First-principles data

| Compound | Space group | measured | Functional | Mean atomic volume [A^3/atom] |
|---|---|---|---|---|
| rutile SnO2 | P42/mnm | volume 11.92 Å³/atom (diffraction) | PBEsol | 12.2 |
| NiAs-type RhBi | P63/mmc | volume 20.55 Å³/atom (diffraction) | r2SCAN | 21.1 |